| compound | space group | system | method | remark | calculated energy gap [eV] | observed |
|---|---|---|---|---|---|---|
| Pd3PtTe4 | C2/m | - | DFT-HSE06 | - | 0.00 | - |
| Ir4Al | - | (100) film, about 9 Å thick ({310} on the underlying cubic axes), with Pt for the outermost Ir | HSE12s | - | 0.00 | - |
| IrBa3O7 | P4/mbm | - | DFT-HSE06 | - | 0.26 | - |
| IrRa2RbO6 | P21/c | - | DFT-HSE06 | - | 1.13 | - |
| Zn2P2S6 (zinc hexathiohypodiphosphate) | C2/m | - | DFT (LDA) | - | 1.97 | band gap = 3.3 eV (optical absorption) |
| perovskite calcium hafnium sulfide | - | (100) surface plane, slab thickness = 13.9 Å | DFT-PBEsol | - | 1.76 | - |
| Sc7HfW11SbO48 | P1 | - | DFT-r2SCAN | - | 4.35 | - |
| GaInMg4As2N8 | Pm | - | DFT-HSE06 | - | 3.25 | - |
| CdMg3Se4 | Cmmm | at the lattice parameters of Mg3ZnSe4 | TPSSh | - | 1.65 | - |
| Li2ZnAt4 | I-42m | - | DFT-HSE06 | - | 3.28 | - |
| Sr0.35Ca0.65MoO4 | I41/a | random alloy | DFT-HSE06 | - | 5.00 | - |
| Mn5V3Zr4 | Amm2 | - | DFT-r2SCAN | - | 0.00 | - |
| SnPtS4 | Imma | on the lattice of SnPtSe4 | DFT-HSE06 | - | 1.78 | - |
| Sc4Hf3O12 | P-1 | - | DFT-HSE06 | - | 6.02 | - |
| NaCl-type caesium fluoride | - | geometry optimized with r2SCAN | QSGW | - | 11.23 | band gap = 9.9 eV |
| AlSrLiSb2 | P3m1 | - | DFT-HSE06 | - | 0.44 | - |
| Ga3ZnRh4Ca2 | P-4m2 | - | DFT-r2SCAN | - | 0.00 | - |
| Ru19Er5P12 | P-62m | - | DFT-r2SCAN | 4f levels left out | 0.00 | - |
| In4Si | Cmcm | - | DFT-r2SCAN | - | 0.00 | - |
| PtNiRu2O8 | Immm | at the lattice parameters of Ru2PdPtO8 | DFT-PBEsol | - | 0.00 | - |
| MgCo2SbO6 | R3 | - | r2SCAN+U | - | 2.72 | - |
| MnP2 (manganese diphosphide) | Pnnm | - | DFT-r2SCAN | - | 0.00 | - |
| Sn2SrSe3 | P-3m1 | (10-10) surface plane, slab thickness = 11.1 Å | DFT-PBEsol | - | 0.53 | - |
| CaI2 | P-3m1 | on the r2SCAN+rVV10 structure | TASK | - | 5.06 | band gap = 6.0 eV |